Q: What does r2SCAN give for Ba₅Si₈O₂₁ [C2/c]?
A: The bandgap pressure coefficient αP is 69.3 meV/GPa, the calculated derivative of the band gap with respect to ln V is -3.93 eV, the calculated dE_g^dir/d ln V is -3.93 eV and the B is 56.7 GPa.

Q: What does PBEsol give for a substitutional Be impurity at the Au site in L12 CuAu₃ (1 of 24 replaced)?
A: The ΔE_sub is 0.16 eV.

Task: estimate the r2SCAN result for HfFe₂Sb [Fm-3m].
Answer: NN Fe–Hf separation 2.70 Å and NN Fe–Sb separation 2.70 Å

Task: estimate the r2SCAN result for Ca2InNbO6 [P21/c].
Answer: unsigned quadrupole coupling constant (QCC) of In 37.4 MHz, In NQR frequency ν_NQR (highest line) 5.77 MHz, principal EFG component Vzz at the Nb site -1.65 ×10²¹ V/m², EFG asymmetry parameter η at the Nb site 0.94, unsigned quadrupole coupling constant (QCC) of Nb 12.8 MHz and Nb NQR frequency ν_NQR (highest line) 1.97 MHz

Q: What does r2SCAN give for the (001) surface of Ca₃Si₂O₇ [Ima2]?
A: The surface energy per unit area is 1.32 J m⁻².

Task: estimate the r²SCAN+rVV10 result for Bi(0001) on Sn-ended CaSnO3(010) (orthorhombic perovskite structure) (remark: this method failed a lab check: a work of adhesion's change between two substrates).
Answer: work of separation 0.59 J m⁻², adhesion energy Wad (capped at twice the metal's surface energy) 0.59 J m⁻² and Young contact angle θY 28 deg

Task: estimate the r2SCAN result for ZnCdSeS [R3m].
Answer: principal EFG component Vzz at the Se site 8.75 ×10²¹ V/m², EFG asymmetry parameter η at the Se site 0.00, principal EFG component Vzz at the S site -1.84 ×10²¹ V/m², EFG asymmetry parameter η at the S site 0.00, unsigned quadrupole coupling constant (QCC) of S 3.09 MHz and S NQR frequency ν_NQR (highest line) 1.55 MHz

Task: estimate the r²SCAN+rVV10 result for MgAl2Se4 [I-4].
Answer: mean atomic volume 25.1 Å³ per atom

Q: What does r²SCAN + SOC give for free carriers (electrons) in TaLaO₄ [Cmc2₁]?
A: The thermopower at 300 K for a doping level of 1e+18 cm⁻³ is -570 μV K⁻¹, the thermopower at 300 K for a doping level of 1e+19 cm⁻³ is -374 μV K⁻¹, the thermopower at 300 K for a doping level of 1e+20 cm⁻³ is -196 μV K⁻¹ and the thermopower at 300 K for a doping level of 1e+21 cm⁻³ is -89 μV K⁻¹.

Q: What does r2SCAN give for Al₃Ca₃SbSi₂O₁₄ [P321]?
A: The vibrational free energy at 50 K is 83 meV/atom, the vibrational free energy at 100 K is 82 meV/atom, the vibrational free energy at 200 K is 74 meV/atom, the vibrational free energy at 298 K is 61 meV/atom, the vibrational free energy at 600 K is -14 meV/atom and the vibrational free energy at 1000 K is -166 meV/atom.

Q: What does r2SCAN give for CdZn2S3 [Cc]?
A: The Cd 4d orbital occupancy per atom is 10, the normalized first moment of the occupied Cd 4d projected density of states about the VBM is -7.70 eV, the Zn 3d orbital occupancy per atom is 10, the normalized first moment of the occupied Zn 3d projected density of states about the VBM is -6.05 eV, the S 3p orbital occupancy per atom is 5.2 and the normalized first moment of the occupied S 3p projected density of states about the VBM is -2.37 eV.

Task: estimate the PBEsol result for Ga₂AuRh₄Fe [P4/mmm] (+1.5% isotropic strain within the (001) plane).
Answer: cell length a 4.117 Å, cell parameter along the c axis 6.542 Å, D_calc 12.04 g/cm³, ⟨dNN⟩ 2.593 Å, minimum first-shell coordination distance d_min of Au 2.706 Å and maximum first-shell Au–neighbour separation r_max 2.911 Å

Q: What does r²SCAN with HSE06 band edges give for a substitutional Ni impurity at the Te site in beta-TeO₃?
A: The zero-phonon line for hole capture in charge state -1 is 1.49 eV, the Franck–Condon relaxation energy on hole trapping by the -1 charge state is 0.40 eV, the avg. phonon energy (h⁺ capture at q = -1) is 54 meV, the lower bound on the Huang–Rhys factor S for hole capture in charge state -1 is 7.5, the classical barrier for nonradiative hole capture in charge state -1 is 0.73 eV and the PL band maximum ħω_max for radiative capture of a VBM hole in charge state -1 is 1.09 eV.

Task: estimate the r2SCAN result for the (0001) surface of Zr6CuTe2 [P-62m] (ending in Zr3Cu over Zr3Te2).
Answer: work function φ 3.41 eV

Q: What does r2SCAN give for Au₅Cu₂Pd₄ [C2/m]?
A: The nearest-neighbour Pd–Pd distance is 2.62 Å, the NN Pd–Cu separation is 2.67 Å and the NN Pd–Au separation is 2.70 Å.

Q: What does r²SCAN+rVV10 give for P42/mnm IrO2(100) on Pbcn AlTaO4(010) (remark: this method failed a lab check: work of separation)?
A: The work of separation is 1.49 J m⁻².

Q: What does r2SCAN give for SnTi₂CaO₆ [Pmc2₁]?
A: The mean atomic volume is 11.9 Å³ per atom.

Q: What does optB88-vdW give for WMoSi₂Ge₂ [Cmmm] (remark: doubtful: it includes the strain energy of another functional's geometry)?
A: The MoSiGe–WSiGe mixing energy (Cmmm endmembers as reference) is 1.993 meV/atom.

Task: estimate the r²SCAN50+SOC result for stannite Cu2HgGeS4 [I-42m].
Answer: calculated VBM–CBM gap 3.68 eV
When Cu2HgGeS4 (high-temperature orthorhombic, Pmn21) is measured, the band gap is 1.6 eV.

Q: What does r²SCAN+rVV10 give for Sr2NiP [R3m]?
A: The calculated monolayer band gap is 0.00 eV.

Q: What does BLYP give for Co₃Fe₂ [P3m1] (-1% [0001] uniaxial strain)?
A: The net magnetic moment μ is 1.71 μB/atom.

Q: What does r2SCAN give for the Mössbauer hyperfine parameters of 237Np in NpAc₂O₆ [Pnnm]?
A: The Np Mössbauer shift δ (w.r.t. NpAl₂) is -62 mm/s.

Q: What does r2SCAN give for Al₂Ni₆Dy₃ [Im-3m]?
A: The interband contribution to ε2 at 3 eV is 10 and the interband contribution to ε2 at 5 eV is 6.2.

Task: estimate the PBEsol result for cubic FeLaO₃ [Pm-3m] (remark: doubtful).
Answer: mean atomic volume 11.0 Å³ per atom
In the lab, FeLaO3 (Pnma) shows a volume of 12.14 Å³/atom (275 K, diffraction).